{"formula": "Tl2CuNiCl6", "sg": "P4/mmm", "xc": "r2SCAN", "formation enthalpy [eV/atom]": -0.99}
{"formula": "RbBi2F7", "sg": "R-3m", "xc": "PET-MAD, harmonic, on a structure that the potential relaxed and DFT didn't", "lowest Γ-point optical phonon frequency from a machine-learned potential (negative if imaginary) [cm-1]": 3, "MLIP highest zone-center phonon frequency without the non-analytical correction [cm-1]": 487, "lowest cell-doubling zone-boundary phonon frequency (MLIP, imaginary modes shown as negative) [cm-1]": -48, "largest imaginary phonon frequency from a machine-learning potential (given as negative, 0 if none) [cm-1]": -48, "MLIP maximum phonon frequency [cm-1]": 493}
{"formula": "Hg2AsI", "sg": "#156", "xc": "LDA", "remark": "doubtful: it includes the strain energy of another functional's geometry", "formation enthalpy [eV/atom]": -0.09}
{"formula": "B2 ruthenium aluminide", "xc": "revPBE", "N(E) within ~0.4 eV of E_F [states/eV per atom]": 0.745}
{"formula": "Na2CuAlSb2", "sg": "#115", "xc": "r2SCAN", "average volume per atom [Å³ per atom]": 23.4}
{"formula": "CuAu-ordered In0.5Ga0.5P", "xc": "HSE06@PBE", "calculated E_g [eV]": 1.77, "experimental value": "In0.5Ga0.5P (alloy, F-43m): band gap 1.9 eV (295 K)"}
{"formula": "Rh2O3", "sg": "Pbca", "xc": "DD-r2SCANH with spin-orbit coupling", "calculated E_g [eV]": 1.58, "experimental value": "band gap 1.2 eV (III)"}
{"formula": "cubic perovskite RbBeF3", "xc": "HSE06, of the electrons alone, at long wavelengths", "birefringence magnitude": 0.000, "RI": 1.540, "experimental value": "RbBeF3 (phase not stated): refractive index 1.338 (at 589 nm)"}